[r2SCAN] chalcopyrite magnesium silicon phosphide, pressure: 1 GPa: lowest optical phonon at the zone centre (negative if imaginary) = 131.0 cm⁻¹, mean lattice thermal conductivity at 300 K = 26.63 W/(m K), lattice thermal conductivity across the c axis at 300 K = 26.80 W/(m K), lattice thermal conductivity along the c axis at 300 K = 26.29 W/(m K), mean lattice thermal conductivity at 300 K with a single isotope of each element = 27.28 W/(m K)
[HSE06] o-hafnium oxide [No. 29], complex formed by hydrogen at an interstitial site and a vacancy on the hafnium sublattice (remark: the host may rearrange around v_Hf–H_i(0)): net spin moment (charge 0) = 1 μB
[HISS] HfLa₄ [No. 166], pressure: 2 GPa: volume = 32.9 Å³ per atom
[r2SCAN] Pt₀.₇₅Ni₀.₂₅Ge [No. 62], randomly substituted solid solution: mixing energy = 4.1 meV/atom, interaction parameter = 0.044 eV per shared site, density = 12.36 g/cm³, volume above Vegard's law = 0.6 %
[PBEsol] NaRbTe [No. 129]: elastic constant C33 = 25.88 GPa, elastic constant C44 = 8.23 GPa, Poisson's ratio (Hill average) = 0.277, longitudinal speed of sound in a polycrystal = 2.854 km/s, transverse speed of sound in a polycrystal = 1.586 km/s, elastic Debye temperature = 158.6 K
[r2SCAN] PtRh [No. 166]: reflectance (450 nm) = 76 %, reflectance (550 nm) = 81 %, reflectance (633 nm) = 83 %, reflectance (650 nm) = 83 %
[r2SCAN] CrGa2 [P4/mmm]: largest spin moment within a sphere = 2.68 μB
[r2SCAN+rVV10 with HSE06 band edges] P6/mmm YCu₅(101̄0)/P4₂/mnm SnO₂(100) contact (remark: this method failed a lab check: a barrier's change between two metals on one substrate): electron barrier = -0.297 eV, hole barrier = 3.15 eV
[r2SCAN] ordered Cs₀.₅K₁.₅AuH₃ [No. 164]: quadrupole coupling size (H) = 0.065 MHz, highest NQR line (H) = 0.052 MHz
[r2SCAN0] C15 HfZn₂ [No. 227]: energy of formation = -0.30 eV per atom
[r2SCAN] CdO₆PtPu [No. 163]: energy above hull = 84 meV/atom, cohesive energy = 4.64 eV/atom, density = 9.03 g/cm³, formation energy with spin-orbit coupling = -1.685 eV/atom
[r2SCAN+rVV10] BCLa₂ [No. 12]: exfoliation energy = 65.9 meV/Å², exfoliation energy = 224 meV/atom, layer states at Fermi level = 0.67 per eV per atom, layer work function = 3.16 eV, layer net moment = 0.18 μB per formula unit
[HSE06] CsRbK2Br4 [P2/m] (remark: without LO-TO splitting): top optical phonon = 117 cm⁻¹
[r2SCAN] BiK₂LaO₄ [No. 10]: mean Bader charge (K) = 0.81 e, mean Bader charge (La) = 2.05 e, mean Bader charge (Bi) = 1.77 e, mean Bader charge (O) = -1.36 e
[r2SCAN+rVV10] I₂O₂Pb₃ [No. 62]: elastic constant (C11) = 36.4 GPa, elastic constant (C12) = 18.1 GPa, elastic constant (C13) = 14.6 GPa, elastic constant (C22) = 76.2 GPa, elastic constant (C23) = 18.6 GPa, elastic constant (C33) = 27.3 GPa
[r2SCAN with HSE06 band edges] low-temperature La₂O₆W, lanthanum interstitial (remark: further charges may be stable): zero phonon line (hole capture at charge +2) = 3.49 eV, relaxation energy (hole capture at charge +2) = 1.03 eV, mean phonon energy (hole capture at charge +2) = 66 meV, emission peak if radiative (hole capture at charge +2) = 2.46 eV, emission width at 300 K (hole capture at charge +2) = 0.66 eV
[r2SCAN] rubidium barium phosphate (RbBaPO₄) [No. 62], T/K = 300: cubic forces at classical thermal displacements percent of harmonic = 14
[LDA (VWN)] tantalum nitride (TaN) [No. 63]: computed band gap = 0.00 eV [observed: TaN (ε, hexagonal, P-62m): band gap = 0 eV (a metal, no gap)]
[r2SCAN] ordered Mg₀.₅Hg₀.₂₅Zn₀.₂₅Se [No. 121], (110) slab: surface energy = 0.41 J/m²
[r2SCAN+U] LuNi₀.₂₅Rh₀.₇₅O₃ [No. 14], randomly substituted solid solution: mean nearest neighbour distances (Ni–O) = 2.05 Å, mean nearest neighbour distances (Rh–O) = 2.03 Å
[r2SCAN] Ba₃ErO₉Ru₂ [No. 194]: electrons per atom (filled shells, Ba 5p) = 5.9, band centre from the valence band top (filled shells, Ba 5p) = -12.08 eV, electrons per atom (filled shells, Er 5d) = 1.3, band centre from the valence band top (filled shells, Er 5d) = -3.87 eV, electrons per atom (filled shells, Ru 4d) = 5.7, band centre from the valence band top (filled shells, Ru 4d) = -4.39 eV
[r2SCAN+rVV10 with HSE06 band edges] Fm-3m TaN(100) on P42/mnm MgTa2O6(100) (remark: this method failed a lab check: a barrier's change between two metals on one substrate): electron barrier = 0.33 eV, hole barrier = 4.12 eV
[r2SCAN+SOC] laitakarite (Bi₄Se₃) (remark: The undoped crystal's own electrons and holes change the coefficient by 10 μV/K or more up to 10²⁰ per cm³ at 300 K, up to 10²⁰ at 600 K and up to 10²¹ at 900 K, and the second set's often at heavier doping and lower temperature too. Those values, of which some even have their sign reversed, hang on the overlap, and on giving electrons and holes the same relaxation time. r2SCAN can close a real gap. HSE06 gives these bands no gap): undoped Seebeck coefficient with scattering by density of states (300 K) = 9 μV/K, undoped Seebeck coefficient with scattering by density of states (600 K) = 12 μV/K
[r2SCAN+rVV10] Hg4Te2SeS [I-42m]: colour CIELAB (L*) = 64, colour CIELAB (a*) = 1, colour CIELAB (b*) = 2, colour CIELAB (C*) = 2
[mBEEF] As₂GaIn₂Sb [No. 25]: computed gap between filled and empty levels = 0.000 eV
[r2SCAN with HSE06 band edges] HfRu₂Si [No. 225], phosphorus dopant on a silicon site: transition level above valence band (+1/0) = 0.84 eV, transition level below conduction band (+1/0) = 0.00 eV
[HSE06+SOC] zirconium diselenide (ZrSe₂) [No. 166]: undoped conductivity over relaxation time (600 K) = 0.0078 ×10¹⁸ per Ω m s, undoped conductivity over relaxation time (900 K) = 0.15 ×10¹⁸ per Ω m s
[HSE06] IrLa₂MgO₆ [No. 14]: sizes of the largest moments within atomic spheres (Ir) = 0.51 μB [observed: ordered moment = 0.6 μB (for Ir, new refinement of earlier neutron powder data)]
[r2SCAN] IrMg₄PdSi₂ [No. 187]: mean interband ε2 from 800 to 2500 nm = 13
[HSE06] Br₂FeH₄O₂ [No. 12]: largest spin moment on one atom = 3.645 μB
[HSE06] beta-silicon nitride, complex formed by a magnesium dopant on a silicon site and a boron dopant on a silicon site: binding energy (positive if they attract) (B_Si(0) + Mg_Si(0) → B_Si–Mg_Si(0)) = 0.95 eV, binding energy (positive if they attract) (B_Si(-1) + Mg_Si(-1) → B_Si–Mg_Si(-2)) = 0.15 eV, binding energy (positive if they attract) (B_Si(-1) + Mg_Si(-2) → B_Si–Mg_Si(-3)) = -1.09 eV
[r2SCAN] AuLa₂Mg₄Ni [No. 38]: electrons per atom (filled shells, La 5d) = 2.8, band centre from the Fermi level (filled shells, La 5d) = -1.71 eV, electrons per atom (filled shells, La 4f) = 0.2, band centre from the Fermi level (filled shells, La 4f) = -1.27 eV, electrons per atom (filled shells, Ni 3d) = 9.0, band centre from the Fermi level (filled shells, Ni 3d) = -1.63 eV